Ge(TeO$_{3}$)$_{2}$ [P2$_{1}$/c] by HSEsol -> computed bandgap energy 5.36 eV
VOF [P2/m] by DFT-HSE06 -> computed bandgap energy 1.68 eV
AlNbO$_{4}$ [P2$_{1}$2$_{1}$2], under biaxial strain of -0.5% in the (100) plane by DFT-HSE06 -> computed bandgap energy 3.80 eV
Li$_{2}$ScHfN$_{3}$ [P2/m] by DFT-HSE06 -> computed bandgap energy 1.96 eV
Rb$_{3}$CdNp$_{2}$O$_{9}$ [P$\bar{3}$m1] by DFT-HSE06 -> computed bandgap energy 2.60 eV
Sr$_{3}$FeN$_{3}$ [P6$_{3}$/m] by DFT-r2SCAN -> computed bandgap energy 0.00 eV
Cu$_{4}$Si$_{4}$As$_{4}$SeS$_{3}$ [Pm] by DFT-HSE06 -> computed bandgap energy 1.18 eV
CaNi$_{5}$Sn$_{3}$ [Cmcm] by DFT-HSE06 -> computed bandgap energy 0.00 eV
GdLu$_{7}$O$_{12}$ [I2$_{1}$2$_{1}$2$_{1}$] by DFT-HSE06 -> computed bandgap energy 5.25 eV
LiTbSe$_{2}$ [R$\bar{3}$m] by DFT-HSE06 (remark: 4f levels left out) -> computed bandgap energy 2.30 eV
CuGa$_{3}$P$_{2}$Se$_{2}$ [P$\bar{4}$m2] by DD-r2SCANH with spin-orbit coupling -> computed bandgap energy 1.48 eV
BaV$_{2}$O$_{6}$ [C2/m] by DFT-HSE06 -> computed bandgap energy 4.53 eV
C2F4 [P21/c], at 4 GPa by DD-PBE0 -> computed bandgap energy 9.70 eV
In6GaAlN8 [P3m1], +2.4% biaxial strain in the (0001) plane by HSE06@PBE -> computed bandgap energy 1.12 eV
V2Cu [Fmmm], +1.6% biaxial strain in the (001) plane by WC -> computed bandgap energy 0.00 eV
Sr2CrNbO6 [Fm-3m], spins ferromagnetic by DFT-HSE06 -> computed bandgap energy 3.21 eV; vs experimental value: Sr2CrNbO6 (Fm-3m): band gap = 2.36 eV (diffuse reflectance)
PtTe2 [P-3m1] by HSEsol -> computed bandgap energy 0.00 eV; vs experimental value: PtTe2 (1T monolayer, P-3m1): band gap = 0.51 eV (monolayer, film, scanning tunneling spectroscopy)
Ba2PN3 [Cmcm], (110) surface, 16.4 Å film by DFT-r2SCAN -> computed bandgap energy 1.08 eV
BaSrGa$_{2}$Si$_{2}$ [Pmm2] by DFT-HSE06 -> computed bandgap energy 0.00 eV
Ru$_{2}$CuAl$_{3}$ [P3m1], in the Ag$_{2}$CuAl$_{3}$ lattice by DFT-HSE06 -> computed bandgap energy 0.00 eV
CuAu-type NiPt by DFT-HSE06 -> computed bandgap energy 0.00 eV; vs experimental value: Pt0.5Ni0.5 (alloy, disordered fcc, Fm-3m): band gap = 0 eV (a metal, no gap)
Cs2Na2HfSe4 [C222], on the lattice of Cs2Na2HfTe4 by MN15-L -> computed bandgap energy 1.81 eV
C$_{18}$H$_{16}$O$_{2}$ [P2$_{1}$/c] by DFT-HSE06 -> computed bandgap energy 3.56 eV
Sr$_{3}$Al$_{2}$NbO$_{9}$ [P$\bar{3}$m1] by DFT-HSE06 -> computed bandgap energy 0.00 eV